| crystal | space group | system | functional | remark | result | experiment |
|---|---|---|---|---|---|---|
| CuAl2-type NiTa2 | I4/mcm | - | DFT (PBE) | - | formation energy from the elements -0.23 eV atom⁻¹ | - |
| AlBP2 | R3m | +0.8% uniaxial strain along [0001] | HSE06@PBE | - | theoretical energy gap 1.14 eV | - |
| LiF | - | +0.5% [001] uniaxial strain | DFT (PBE) | - | CBM effective mass 0.81 m₀ | - |
| half-Heusler ZnLiAs | F-43m | at a pressure of 8 GPa | PBEsol+D3 | - | theoretical minimum vertical band gap 1.399 eV | ZnLiAs (F-43m) at ambient pressure: band gap 1.51 eV |
| Mo2Ti3Si3C | P63/mcm | - | DFT (r2SCAN) | - | formation energy from the elements -0.76 eV atom⁻¹ | - |
| KNiO2 | I-42d | - | DFT (r2SCAN) | - | density 3.66 g/cm^3; cohesive energy 4.07 eV atom⁻¹ | - |
| CaB2O4 | Ama2 | - | DFT (PBE) | - | density 2.88 g/cm^3; energy above the convex hull of competing phases 54 meV per atom; cohesive energy 6.51 eV atom⁻¹ | CaB2O4 (calciborite, Pccn): density 2.88 g/cm³ (directly measured, natural mineral) |
| GeSe | Pmn21 | - | r2SCAN+D4 | - | atomic volume 23.8 Å³ per atom | GeSe (Pnma): volume 22.57 Å³/atom (diffraction) |
| La2SrS2F4 | I4/mmm | - | DFT (r2SCAN) | - | formation energy from the elements -3.72 eV atom⁻¹ | - |
| YPt2Ga2 | I4/mmm | - | r2SCAN, for the best-conducting or the mean polarisation | - | lowest plasmon energy for the most conductive or the average polarisation 14.19 eV | - |
| CuBiI4 | Imma | - | r2SCAN+rVV10 | - | density 5.87 g/cm^3; energy above the convex hull of competing phases 53 meV per atom; cohesive energy 2.43 eV atom⁻¹ | - |
| RaSr2Ca | R-3m | - | DFT (PBEsol) | - | formation energy from the elements 0.04 eV atom⁻¹ | - |
| GaP | - | biaxially strained by -1.2% in the (001) plane | DFT (PBEsol) | - | K0 90 GPa | unstrained GaP (zincblende, F-43m): bulk modulus 88 GPa |
| fluorite CaF2 | - | biaxially strained by +1.5% in the (001) plane | DFT (PBEsol) | - | min. optical phonon freq. at Γ (imag. as negative) 237.3 cm^-1; mean phonon thermal conductivity κph at a temperature of 300 K 7.113 W/(m·K); lattice contribution to the thermal conductivity normal to the c axis at 300 K 7.179 W/(m·K); lattice contribution to the c-axis thermal conductivity at 300 K 6.981 W/(m·K); average lattice thermal conductivity of the isotopically pure crystal at 300 K 7.138 W/(m·K) | unstrained CaF2 (Fm-3m): thermal conductivity 9.71 W/(m K) (298 K); unstrained CaF2 (cubic, Fm-3m): thermal conductivity 9.71 W/(m K) (single crystal, 309 K), thermal conductivity 10 W/(m K) |
| PtLi2O2 | Immm | - | DFT (r2SCAN) | - | density 7.61 g/cm^3; energy above the convex hull of competing phases 24 meV per atom | - |
| ZnNaAs | P4/nmm | biaxially strained by -1.5% in the (001) plane | DFT (PBEsol) | - | min. optical phonon freq. at Γ (imag. as negative) 68.05 cm^-1; mean phonon thermal conductivity κph at a temperature of 300 K 2.823 W/(m·K); lattice contribution to the thermal conductivity normal to the c axis at 300 K 3.411 W/(m·K); lattice contribution to the c-axis thermal conductivity at 300 K 1.646 W/(m·K); average lattice thermal conductivity of the isotopically pure crystal at 300 K 2.837 W/(m·K) | - |
| Hg3BO3Cl | R3m | - | r2SCAN+rVV10 | - | formation energy from the elements -1.08 eV atom⁻¹ | - |
| AuLi2 | Fm-3m | - | r2SCAN, for the best-conducting or the mean polarisation | - | lowest plasmon energy for the most conductive or the average polarisation 2.90 eV | - |
| CoSiB | Pnma | - | a learned potential, on a structure that the potential relaxed and DFT didn't | - | V_MLIP (MLIP-relaxed geometry, not DFT-relaxed) 9.87 Å³ per atom; MLIP formation energy (MLIP-relaxed structure, no DFT relaxation) -0.212 eV atom⁻¹; energy relative to competing phases from a machine-learning potential, on a geometry optimized with the potential but not with DFT 160 meV per atom | - |
| SnKCl3 | R3c | - | hybrid DFT (HSE06) | - | theoretical energy gap 4.19 eV | - |
| PdF4 | Cmce | no spin | DFT (r2SCAN) | - | density 4.97 g/cm^3; cohesive energy 2.80 eV atom⁻¹; electronic DOS g(EF) 0.47 per eV per atom | - |
| TlMgY | P-62m | - | r2SCAN+rVV10 | - | atomic volume 25.0 Å³ per atom | volume 24.92 Å³/atom (diffraction) |
| Bi4AlB11S24 | P1 | - | r2SCAN+rVV10 | - | formation energy from the elements -0.47 eV atom⁻¹ | - |
| Lu2TaO8As | I-4m2 | - | DFT (r2SCAN) | - | net magnetic moment μ 0.00 μ_B/atom | - |
| Na3SeO3F | R3m | - | DFT (r2SCAN) | - | theoretical energy gap 4.63 eV | - |
| Mo2HgF6 | Fm-3m | - | r2SCAN+U | - | formation energy from the elements -2.34 eV atom⁻¹ | - |
| ZrThF8 | P-42m | - | DFT (r2SCAN) | - | formation energy from the elements -4.22 eV atom⁻¹ | - |
| half-Heusler CoTiSb | - | at a pressure of 2 GPa | DFT (PBEsol) | without LO-TO splitting | highest Γ-point phonon frequency 270 cm^-1 | CoTiSb (half-Heusler, F-43m) at ambient pressure: highest zone-centre phonon 264 cm⁻¹ (300 K, Raman spectroscopy) |
| Al2BaSe4 | Cccm | - | DFT (r2SCAN) | - | atomic volume 29.3 Å³ per atom | - |
| RbOCN | Ama2 | - | r2SCAN+rVV10 | - | density 3.02 g/cm^3; energy above the convex hull of competing phases -7 meV per atom; cohesive energy 5.16 eV atom⁻¹ | - |
| AgKO2 | Imma | - | r2SCAN+rVV10 | - | atomic volume 13.7 Å³ per atom | - |
| NbBeKO4 | P63 | - | DFT (r2SCAN) | - | net magnetic moment μ 0.00 μ_B/atom | - |